[HISS+SOC] KBiSeTe in R3m, No. 160, (11-20) surface, 8.7 Å thick film: surface electron affinity = 3.2 eV
[hybrid DFT (HSE06)] Zn2FeAl3O8 in R-3m, No. 166, (01-15) surface, terminated by half a plane of Al, with 2 O beneath, from the bulk band edges: surface electron affinity = 3.7 eV
[hybrid DFT (HSE06)] Ga4SnSb2Se in I-42m, No. 121, (101) surface, terminated by half a plane of Sn, with Ga beneath, from the bulk band edges: surface electron affinity = 4.0 eV
[DFT (r2SCAN)] SnHgS2 in P-3m1, No. 164, (10-10) surface, 12.6 Å thick film: surface electron affinity = 5.1 eV
[hybrid DFT (HSE06)] LiMnFeF6 in P321, No. 150, (10-10) surface, terminated by half a plane of F, with half a plane of F and F beneath, from the bulk band edges: surface electron affinity = 5.1 eV
[hybrid DFT (HSE06)] gamma-indium(II) selenide, (0001) surface, Se-terminated, with In beneath, from the bulk band edges: surface electron affinity = 4.5 eV; vs measured: InSe (layered, R3m): surface electron affinity = 4.45 eV (few layers)
[r²SCAN+rVV10] BaCaAg2As2 in P-3m1, No. 164, (01-12) surface, Ag-terminated, with As beneath, from the bulk band edges: surface electron affinity = 2.6 eV